Computed values

We ran r²SCAN on Sr₄Zn₃GaH₄ [Pm] and found that its heat of formation is -0.35 eV per atom.

We ran r2SCAN+rVV10 on FrSb₂Te₄ [P-1] and found that its heat of formation is -0.41 eV per atom.

We ran PBE+D3 on LuNi₂B₂C [I4/mmm] and found that its heat of formation is -0.52 eV per atom.

When AsP₃ [Pm] is calculated with vdW-DF3-opt2, the heat of formation is 0.04 eV per atom.

When KLu₂TaO₆ [C2/m] is calculated with GGA-PBEsol, the heat of formation is -3.10 eV per atom.

We ran r²SCAN on GdMg₂Cu₉ [P6₃/mmc] and found that its heat of formation is -0.16 eV per atom.

When NiV₂S₄ [Fd-3m] is calculated with r²SCAN, the heat of formation is -0.99 eV per atom.

When Y₂TiMoO₈ [I-4] is calculated with r²SCAN, the heat of formation is -3.26 eV per atom.

When Zr₂Ti₃Si₄ [P2₁/c] is calculated with MACE-MPA-0 (machine-learned potential), the heat of formation is -0.93 eV per atom.

We ran PET-OMAD-S (machine-learned potential) on W₅Ag₂ [C2/m] and found that its heat of formation is 0.32 eV per atom.

When BaSrCa2Bi2O [I4mm] is calculated with PBEsol+D3, the heat of formation is -1.75 eV per atom.

We ran r2SCAN+rVV10 on C₈H₁₁CdN₉O₁₀ [P-1] and found that its heat of formation is -0.38 eV per atom.

We ran RPA@r2SCAN on Be₄IrGa [F-43m] and found that its heat of formation is -0.44 eV per atom.

We ran r²SCAN on Ca₄Pt₃Au [Pmm2] and found that its heat of formation is -0.94 eV per atom.

We ran DFT-LDA on GaAlO₃ [R3c] (remark: doubtful: it includes the strain energy of another functional's geometry) and found that its heat of formation is -2.87 eV per atom.

We ran r²SCAN on Ti₆VRh₅ [Immm] and found that its heat of formation is -0.73 eV per atom.

We ran r²SCAN on HfV5Mo6 [Immm] and found that its heat of formation is -0.06 eV per atom.

When ScNi4Rh [F-43m] is calculated with r²SCAN, the heat of formation is -0.31 eV per atom.

We ran MACE-MPA-0 (machine-learned potential) on RuCu₄Ni₄ [I4/mmm] and found that its heat of formation is 0.13 eV per atom.

We ran r2SCAN+rVV10 on Rb3AuPb4 [Pmmn] and found that its heat of formation is -0.33 eV per atom.

When CsNaO2 [C2/c] is calculated with r²SCAN, the heat of formation is -1.13 eV per atom.

We ran r2SCAN+rVV10 on CuIn5Al4F30 [P-1] and found that its heat of formation is -3.15 eV per atom.

When monoclinic Li₂ZrO₃ [C2/c] is calculated with r²SCAN, the heat of formation is -2.96 eV per atom. As measured, Li2ZrO3 (C2/c) has a formation enthalpy of -1777 kJ/mol (298.15 K, isoperibol solution calorimetry).

We ran SevenNet-l3i5 (machine-learned potential) on SrTaNO₂ [Ima2] and found that its heat of formation is -2.41 eV per atom.

We ran GGA-PBEsol on AgCuHgSnTe₄ [I-4] and found that its heat of formation is -0.12 eV per atom.

When Rb₂Fe₂SnSi₅O₁₆ [P1] is calculated with r2SCAN+U, the heat of formation is -2.58 eV per atom.

When Nb₅Cr [Cmmm] is calculated with PET-OMat-S (machine-learned potential), the heat of formation is 0.07 eV per atom.

When NiHf [P31m] is calculated with MACE-MPA-0 (machine-learned potential), the heat of formation is -0.43 eV per atom. In the lab, NiHf (Cmcm) shows a formation enthalpy of -96.6 kJ/mol (298 K, direct synthesis calorimetry).

We ran r²SCAN on SrCaGa [Pnma] and found that its heat of formation is -0.35 eV per atom.

When Li₂TlGaTe₄ [I-4] is calculated with r²SCAN, the heat of formation is -0.65 eV per atom.

When BaHf(BO₃)₂ [R-3] is calculated with r²SCAN, the heat of formation is -3.21 eV per atom.

We ran r²SCAN on Hf₂MnAl₃ [R-3m] and found that its heat of formation is -0.48 eV per atom.